Calculations on rhombohedral calcium platinum fluoride (CaPtF<sub>6</sub>) [No. 148] with hybrid DFT (HSE06) yield a calculated minimum direct band gap of 4.97 eV, a calculated energy gap including spin-orbit interaction of 4.72 eV and a calculated direct gap E<sub>g</sub>,dir with spin-orbit coupling included of 4.78 eV.

With G0W0 from r2SCAN, we obtain for cadmium telluride (CdTe) (on the r2SCAN+rVV10 structure) a calculated minimum direct band gap of 1.83 eV. Experiment gives CdTe (F-43m) a band gap of 1.51 eV (single crystal, 300 K, optical absorption).

With HSEsol, we obtain for orthorhombic ZnEuGeS<sub>4</sub> [No. 70] a calculated minimum direct band gap of 1.00 eV. Measurements on ZnEuGeS4 (orthorhombic, Fdd2) find a band gap of 2.26 eV (single crystal).

Calculations on orthorhombic barium cerium oxide (BaCe<sub>2</sub>O<sub>4</sub>) [No. 62] with hybrid DFT (HSE06) yield a calculated minimum direct band gap of 2.08 eV.

With hybrid DFT (HSE06), we obtain for monoclinic magnesium mercury sulfide (Mg<sub>2</sub>HgS<sub>3</sub>) [No. 9] a calculated minimum direct band gap of 2.83 eV and a calculated energy gap including spin-orbit interaction of 2.82 eV.

With hybrid DFT (HSE06), we obtain for triclinic MnTi<sub>5</sub>P<sub>6</sub>O<sub>24</sub> [No. 1] a calculated minimum direct band gap of 1.37 eV.

With hybrid DFT (HSE06), we obtain for SnLiRbAs₂ [C2/m] a calculated minimum direct band gap of 0.66 eV, a calculated energy gap including spin-orbit interaction of 0.60 eV and a calculated direct gap E<sub>g</sub>,dir with spin-orbit coupling included of 0.60 eV.

Calculations on tetragonal ZnCa<sub>2</sub>Si<sub>2</sub>O<sub>7</sub> [No. 113] with hybrid DFT (HSE06) yield a calculated minimum direct band gap of 6.26 eV.

With hybrid DFT (HSE06), we obtain for monoclinic MnLiP<sub>2</sub>O<sub>7</sub> [No. 5] a calculated minimum direct band gap of 3.18 eV.

Calculations on orthorhombic Mn<sub>2</sub>Ca<sub>3</sub>O<sub>7</sub> [No. 36] with r2SCAN+U yield a calculated minimum direct band gap of 1.59 eV. Experimentally, Mn2Ca3O7 (Cmc21) has a band gap of 1.29 eV (polycrystal, 295 K, diffuse reflectance).

Calculations on triclinic lithium manganese oxide (Li<sub>2</sub>Mn<sub>3</sub>O<sub>7</sub>) [No. 2] with hybrid DFT (HSE06) yield a calculated minimum direct band gap of 3.46 eV.

Calculations on Na4Mo3As3H [P63/m] with hybrid DFT (HSE06) yield a calculated minimum direct band gap of 0.32 eV.

With hybrid DFT (HSE06), we obtain for orthorhombic NpBr<sub>3</sub>Cl [No. 51] a calculated minimum direct band gap of 2.92 eV.

With DFT (r2SCAN), we obtain for Ruddlesden-Popper Zr<sub>2</sub>Ba<sub>3</sub>S<sub>7</sub> [No. 136] a calculated minimum direct band gap of 1.20 eV. In the lab, Zr2Ba3S7 (P42/mnm) shows a band gap of 1.28 eV (single crystal, 295 K, photoluminescence peak).

With hybrid DFT (HSE06), we obtain for monoclinic cesium chromium tin selenide (CsCrSnSe<sub>4</sub>) [No. 6] a calculated minimum direct band gap of 1.51 eV and a calculated energy gap including spin-orbit interaction of 1.02 eV.

Calculations on cubic beryllium carbide (Be<sub>2</sub>C) [No. 225] with DFT (LDA) yield a calculated minimum direct band gap of 4.11 eV.